Calculated properties

- BaHfZn2 [P4/mmm], (110) surface, 5.0 Å film: PBE γ_surf 0.68 J/m^2
- WCl5 (tungsten pentachloride) [C2/m]: r2SCAN net magnetization 0.17 μB per atom
- L12 TiZn3: PBE volume per atom 15.1 Å³/atom; vs measured: volume = 15.20 Å³/atom (diffraction)
- AlBN2 [Cm]: PBEsol theoretical lowest direct bandgap 2.869 eV
- CaGe3Pd5 [Cmcm]: r2SCAN crystallographic density D_x 8.10 g cm⁻³, cohesive energy 4.39 eV atom⁻¹, electronic density of states at the Fermi level N(E_F) 0.40 per eV per atom
- ScYAlN3 [Cc]: HSE06 theoretical E_g 3.41 eV
- Ag7Sn [P-6m2]: r2SCAN modulus of rigidity (G) 27 GPa, Young's modulus E 75 GPa
- AlGaN3Sc [I4mm], applied [110]–[001] shear of +4.5%: PBEsol (remark: without LO-TO splitting) ω_max(Γ) 711 cm-1